Simulation summary

r2SCAN run on neptunium tetrabromide (I4_1/amd, no. 141), +2.25% biaxial strain in the (100) plane, other dimensions held finished: magnetic moment = 0.6 μB/atom
r2SCAN run on Sc2GaN3 (Imm2) finished: magnetic moment = 0.0 μB/atom
r2SCAN+U run on FeSeO4F (C2/c, no. 15) finished: magnetic moment = 0.0 μB/atom
r2SCAN run on Cr2MnK3S6 (C2/m, no. 12) finished: magnetic moment = 0.8 μB/atom
r2SCAN+rVV10 run on CuSr2O2ICl (I4mm, no. 107) finished: magnetic moment = 0.0 μB/atom
r2SCAN run on UCu2Ca2S5 (C2/m, no. 12) finished: magnetic moment = 0.2 μB/atom
r2SCAN run on ZnHgTeS (R3m, no. 160) finished: magnetic moment = 0.0 μB/atom
r2SCAN+U+rVV10 run on paratellurite (tellurium dioxide) finished: magnetic moment = 0.0 μB/atom
r2SCAN+U run on GaFeF5 (Immm, no. 71) finished: magnetic moment = 0.0 μB/atom
HSE06 run on LiBiO3 (Pccn) finished: magnetic moment = 0.0 μB/atom
r2SCAN run on ScTiNi (Pnma) finished: magnetic moment = 0.0 μB/atom
r2SCAN run on Gd3Ba3NaSi6O20 (Ama2, no. 40) finished: magnetic moment = 0.0 μB/atom
WC run on Al3Fe2Mn (P4/mmm, no. 123) finished: magnetic moment = 0.5 μB/atom
r2SCAN run on Pt9RhHf2 (P4/mmm, no. 123) finished: magnetic moment = 0.0 μB/atom
r2SCAN run on Cr3B5 (P-62m, no. 189) finished: magnetic moment = 0.0 μB/atom
PBEsol run on AuTa3C2 (P6_3/mmc, no. 194) finished: magnetic moment = 0.0 μB/atom
revPBE+D3 run on CuDy2BaO5 (Pnma, no. 62) (remark: in its own antiferromagnetic order; 4f moments left out) finished: magnetic moment = 0.0 μB/atom
r2SCAN run on ScSrSb (I4/mmm, no. 139) (remark: the magnetic order is undecided) finished: magnetic moment = 0.3 μB/atom
r2SCAN run on Zr6PdMg11O24 (Cm, no. 8) finished: magnetic moment = 0.0 μB/atom
r2SCAN run on InAuSc4C2 (P-6m2, no. 187) finished: magnetic moment = 0.1 μB/atom
r2SCAN+rVV10 run on ZrMgAs2Se6 (Pm, no. 6) finished: magnetic moment = 0.0 μB/atom
r2SCAN+rVV10 run on Ga2HgS3Br2 (Amm2, no. 38) finished: magnetic moment = 0.0 μB/atom
HSE06 run on ilmenite-type nickel titanate, -0.5% uniaxial strain along [0001] (remark: not the ground state) finished: magnetic moment = 0.4 μB/atom [measured: unstrained NiTiO3 (R-3): saturation moment per atom = 0.446 μB (in a saturating field, 1.5 K, pulsed-field magnetisation)]
r2SCAN+U run on KBa8Cu3As7O32S (P1, no. 1) (remark: the magnetic order is undecided) finished: magnetic moment = 0.0 μB/atom